DFT results

(11-21)-oriented Ba3 N2 O12 Si6 surface (P-3), terminated by N over SiO, from the bulk band edges by DFT-r2SCAN => VBM depth below vacuum 6.86 eV
(01-111)-oriented rhombohedral Sb2Se3 surface (R-3m), terminated by Se (out of SbSe) over Sb (out of SbSe) and Se, from the bulk band edges by r²SCAN+rVV10 => VBM depth below vacuum 4.65 eV; vs lab value: Sb2Se3 (orthorhombic, Pbnm setting, Pnma): surface ionisation energy = 5.13 eV ((100) face, XPS valence band edge and secondary electron cut-off)
(001)-oriented F1 O1 V1 surface (Pnma), thickness t = 10.3 Å by DFT-r2SCAN => VBM depth below vacuum 5.43 eV
(001)-oriented ordered Mg0.5Zn0.5SiAs2 surface (I-4), terminated by half a layer of MgSi over 2 As, from the bulk band edges by DFT-r2SCAN => VBM depth below vacuum 4.52 eV
(100)-oriented Ca2 Ge1 P2 surface (Cmc21), thickness t = 7.6 Å by PBEsol+D3(BJ) => VBM depth below vacuum 3.30 eV
(011)-oriented Ag2 Se4 Si1 Sr1 surface (I222), terminated by half a layer of Sr over Se, from the bulk band edges by r²SCAN+rVV10 => VBM depth below vacuum 3.17 eV
(10-12)-oriented Ba1 C1 F2 O3 Zn1 surface (P63/m), terminated by F over O, from the bulk band edges by DFT-HSE06 => VBM depth below vacuum 8.68 eV
(010)-oriented O6 Sn1 Sr2 Zr1 surface (P21/c), thickness t = 8.7 Å by SG4 => VBM depth below vacuum 5.66 eV
NH4V(NH3)O(PO4) (P21), (10-1) surface, ending in HO over N, from the bulk band edges by r²SCAN+U+rVV10 => VBM depth below vacuum 5.56 eV
(10-11)-oriented K1 O2 Tl1 surface (R-3m), terminated by half a layer of K over O, from the bulk band edges by DFT-r2SCAN => VBM depth below vacuum 4.10 eV
Zr3(AsO4)4(O2)2 (P-1), (1-11) surface, ending in O (out of 3 O) over 2 O (out of 3 O) and O, from the bulk band edges by DFT-HSE06 => VBM depth below vacuum 8.25 eV
Ca3CuIrO6 (C2/c), (110) surface, ending in O over Ca, from the bulk band edges by DFT-r2SCAN => VBM depth below vacuum 3.90 eV
(10-12)-oriented As1 Ge1 O6 Y1 surface (P-31c) by DFT-r2SCAN => VBM depth below vacuum 7.16 eV
(100)-oriented In1 O6 Y3 surface (Pnnm) by DFT-r2SCAN => VBM depth below vacuum 5.70 eV
MgGe2O5 (P-1), (001) surface, ending in half a plane of GeO2 over O, from the bulk band edges by DFT-r2SCAN => VBM depth below vacuum 7.56 eV
(010)-oriented double perovskite Sr2HoRuO6 surface, terminated by O over O and Sr, from the bulk band edges by DFT-HSE06 (remark: 4f levels left out) => VBM depth below vacuum 6.59 eV
(001)-oriented Ba2 Co4 La2 O11 surface (Pmmm), terminated by Co2O3 over 2 O, from the bulk band edges by DFT-HSE06 => VBM depth below vacuum 6.41 eV
Hf1 La2 Mg1 O6, (11-20) film, ~11 Å thick, outermost O replaced by S by DFT-r2SCAN => VBM depth below vacuum 7.27 eV
NaZnBi (Pnma), (100) surface by r²SCAN+rVV10 => VBM depth below vacuum 2.85 eV
(111)-oriented Cu1 O3 Y1 surface (Pbcm), terminated by O over CuO2, from the bulk band edges by DFT-HSE06 => VBM depth below vacuum 7.26 eV
BaSr2O3 (P-3m1), (10-12) surface by DFT-r2SCAN => VBM depth below vacuum 3.56 eV
(0001)-oriented B2 Ba1 Hf1 O6 surface (R-3c) by DFT-r2SCAN => VBM depth below vacuum 4.19 eV
(100)-oriented Cd1 I4 Li2 surface (Pnma) by r²SCAN+rVV10 => VBM depth below vacuum 6.51 eV
(10-2)-oriented Sc1 Te3 Y1 surface (P21/m), terminated by Te over YTe, Sc and Te, from the bulk band edges by DFT-HSE06 => VBM depth below vacuum 6.02 eV
InSb(P2O7)2 (Pna21), (001) surface, ending in 2 O over O, from the bulk band edges by DFT-r2SCAN => VBM depth below vacuum 10.13 eV
(10-10)-oriented Fe1 O6 Pt1 Sb1 surface (P-31c), terminated by PtO2 (out of PtSbO4) over SbO2 (out of PtSbO4) and Fe2O4, from the bulk band edges by r²SCAN+U => VBM depth below vacuum 6.39 eV
(10-1)-oriented Ca1 O6 Si1 Te1 surface (P21/c) by DFT-r2SCAN => VBM depth below vacuum 7.14 eV
(10-11)-oriented As2 O6 Sr1 surface (P-31m), terminated by 2 O over As, from the bulk band edges by DFT-HSE06 => VBM depth below vacuum 8.80 eV
(101)-oriented chalcopyrite In0.5Ga0.5Sb surface, terminated by half a layer of Sb over Ga, from the bulk band edges by r²SCAN+rVV10 => VBM depth below vacuum 4.61 eV
VSbO5 (P212121), (021) surface by DFT-r2SCAN => VBM depth below vacuum 8.58 eV
(110)-oriented tetragonal LiBO2 surface by DFT-r2SCAN => VBM depth below vacuum 6.80 eV
(10-1)-oriented Hf1 Mg1 O6 Y2 surface (P21/c), terminated by 2 O over O, from the bulk band edges by DFT-HSE06 => VBM depth below vacuum 6.99 eV